First-principles data

* orthorhombic Al1 C1 N1 Si1 (space group Pmn21, orthorhombic): r2SCAN bulk modulus B_0 218 GPa
* rhombohedral Fe2 Ir3 (space group R-3m, rhombohedral): r2SCAN bulk modulus B_0 275 GPa
* GaCl2F (space group Immm): r2SCAN+rVV10 bulk modulus B_0 35 GPa
* delafossite cuprous ferrite: r2SCAN+U bulk modulus B_0 161 GPa [expt.: bulk modulus = 156 GPa (3-layer polytype, powder, high-pressure XRD to 10 GPa)]
* TaFeIrPt (space group Pmmm): r2SCAN bulk modulus B_0 262 GPa
* orthorhombic CsMgH3: r2SCAN bulk modulus B_0 21 GPa
* tetragonal Ag2 Cu2 Sc1 Sn1 (space group P-4m2, tetragonal), superlattice, 2/2 stacking: PET-OMat-S (machine-learned potential) (remark: doubtful: it relaxed to a cell whose proportions differ from the given one's by over 8%) bulk modulus B_0 89 GPa
* hexagonal Ir1 Mg4 Pt1 Si2 (space group P-6m2, hexagonal): r2SCAN bulk modulus B_0 113 GPa
* orthorhombic Ag5 Sn1 (space group Cmmm, orthorhombic): SevenNet-l3i5 (machine-learned potential) bulk modulus B_0 81 GPa
* monoclinic Br6 Cd1 Th1 (space group C2/m, monoclinic): PET-MAD-S 1.6+D3(BJ) (machine-learned potential) bulk modulus B_0 18 GPa
* monoclinic Au1 Ni2 Zn8 (space group C2/m, monoclinic): r2SCAN bulk modulus B_0 123 GPa
* monoclinic Mo1 Se1 Te1 (space group Pm, monoclinic): r2SCAN+rVV10 bulk modulus B_0 41 GPa
* orthorhombic Hf2 N2 S1 (space group Immm, orthorhombic): r2SCAN bulk modulus B_0 144 GPa
* cobalt pentlandite (Co9S8): r2SCAN bulk modulus B_0 116 GPa
* rhombohedral Ge3 Si6 Sn1 (space group R3m, rhombohedral): GFN1-xTB (tight binding) bulk modulus B_0 74 GPa
* Ca9Sn3O (space group P4/mmm): r2SCAN bulk modulus B_0 39 GPa
* orthorhombic In1 S3 Y1 (space group Pnma, orthorhombic): r2SCAN bulk modulus B_0 78 GPa
* tetragonal Mn1 Pt6 Y1 (space group P4/mmm, tetragonal): r2SCAN bulk modulus B_0 202 GPa
* Sr2AuZn (space group P21/m): r2SCAN bulk modulus B_0 33 GPa
* hexagonal Pt3 Tl2 (space group P63/mmc, hexagonal): r2SCAN bulk modulus B_0 129 GPa
* cubic Al5 Mg1 O8 (space group F-43m, cubic): r2SCAN bulk modulus B_0 194 GPa
* triclinic Br2 Cl6 I3 Sb1 (space group P-1, triclinic): r2SCAN+rVV10 bulk modulus B_0 11 GPa
* L10 CoPt (space group P4/mmm): r2SCAN bulk modulus B_0 230 GPa
* tetragonal Al2 Mn1 Te4 (space group I-4, tetragonal): r2SCAN+rVV10 bulk modulus B_0 33 GPa